DFT results

* CrInO3 (R-3), start: HSE06: spin-polarised G0W0@HSE06 separation between the conduction band edge and the lowest unoccupied d level in G₀W₀ starting from HSE06 0.68 eV
* Tl4Pt6B (R-3m): r2SCAN crystallographic density D_x 15.72 g/cm³, E_compound − E_competing phases 30 meV/atom, cohesive energy (E_coh) 4.60 eV per atom, density of states at the Fermi energy 0.31 per eV per atom
* galena (PbS) (Fm-3m), relaxed from the rocksalt structure: LDA atomic volume 25 Å3/atom [experiment: volume = 26.15 Å³/atom (diffraction)]
* WVNaO6 (Cc): HSE06 theoretical electronic band gap 3.8 eV
* LuCsTe2 (R-3m): r²SCAN, of the electrons alone, at long wavelengths index of refraction 2.425, optical anisotropy Δn 0.267
* (001)-oriented BiS2 surface (C2/m), slab thickness = 22.0 Å: r2SCAN surface energy per unit area 0.2 J m-2
* Na2Cs2Te (P63/mmc): PBE crystallographic density D_x 2.54 g/cm³, E_compound − E_competing phases 92 meV/atom, cohesive energy (E_coh) 1.74 eV per atom, density of states at the Fermi energy 0.32 per eV per atom
* NiFe2N (C2221): r2SCAN crystallographic density D_x 7.44 g/cm³, E_compound − E_competing phases 108 meV/atom, cohesive energy (E_coh) 4.71 eV per atom, density of states at the Fermi energy 0.48 per eV per atom
* LaSBr (P4/nmm): r²SCAN+D4 atomic volume 29 Å3/atom
* ilmenite BiNaO3: PBE net magnetic moment μ 0.0 μB/atom
* FeCs3O4 (Pnma): r²SCAN+U largest local moment 2.31 μ_B, magnetic polarization J 0.00 T, energy gain of the FM state over the most stable alternative spin configuration -1 meV per magnetic atom
* SrPdGa (Pnma): r²SCAN, for the best-conducting or the mean polarisation E_pl of the lowest plasmon mode (best-conducting or average polarization) 11.80 eV